Simulation summary

Calculations on Ca2AcPaSe6 [#146] with r2SCAN+rVV10 yield an energy above hull of 97 meV/atom, a cohesive energy of 5.11 eV/atom, a density of 5.43 g/cm³ and a formation energy with spin-orbit coupling of -1.984 eV/atom. Calculations on At3Cl2 [#1] with r2SCAN+rVV10 yield an energy above hull of 48 meV/atom, a density of 5.60 g/cm³ and a formation energy with spin-orbit coupling of -0.283 eV/atom. Calculations on Sr2PdZn [#160] with r2SCAN+rVV10 yield an energy above hull of 0.0 meV/atom, a cohesive energy of 2.95 eV/atom and a density of 4.40 g/cm³. Calculations on alumina [#163] with r2SCAN meta-GGA yield an energy above hull of 86 meV/atom, a cohesive energy of 6.36 eV/atom and a density of 3.78 g/cm³. Measurements on Al2O3 (hexagonal, R-3c) find a density of 3970 kg/m³. Measurements on Al2O3 (phase not stated) find a cohesive energy of 6.428 eV per atom. Calculations on CsCu2NbTe4 [#33] with r2SCAN+rVV10 yield an energy above hull of 0.0 meV/atom, a cohesive energy of 3.82 eV/atom, a density of 5.65 g/cm³ and a formation energy with spin-orbit coupling of -0.582 eV/atom. With r2SCAN meta-GGA, we obtain for Dy2Cu(SO4)2(TeO3)2 [P-1] (remark: 4f levels left out) an energy above hull of 0.0 meV/atom, a density of 5.54 g/cm³, a net moment without 4f moments of 0.00 μB per formula unit and a formation energy with spin-orbit coupling of -1.989 eV/atom. With r2SCAN+rVV10, we obtain for C18H16FNO2S2 [P-1] an energy above hull of 216 meV/atom, a cohesive energy of 4.99 eV/atom and a density of 1.52 g/cm³. Calculations on SrLa2RhO6 [#14] with r2SCAN meta-GGA yield an energy above hull of 68 meV/atom, a cohesive energy of 5.93 eV/atom and a density of 6.46 g/cm³. With r2SCAN+rVV10, we obtain for Rb4AgCl6 [#128] an energy above hull of 35 meV/atom, a cohesive energy of 3.14 eV/atom and a density of 3.37 g/cm³. With r2SCAN+U, we obtain for Sr3LuCrO6 [#167] an energy above hull of 0.0 meV/atom and a density of 6.35 g/cm³. With r2SCAN meta-GGA, we obtain for skutterudite iridium triantimonide an energy above hull of 0.0 meV/atom, a cohesive energy of 4.09 eV/atom, a density of 9.13 g/cm³ and a formation energy with spin-orbit coupling of -0.391 eV/atom. In experiments on IrSb3 (Im-3), the density is 9.35 g/cm³ (skutterudite, 298 K, X-ray density) and the formation enthalpy is -182 kJ/mol (powder, high-temperature direct synthesis calorimetry). With r2SCAN meta-GGA, we obtain for Na2H2Se [#15] an energy above hull of 33 meV/atom, a cohesive energy of 2.60 eV/atom and a density of 2.57 g/cm³.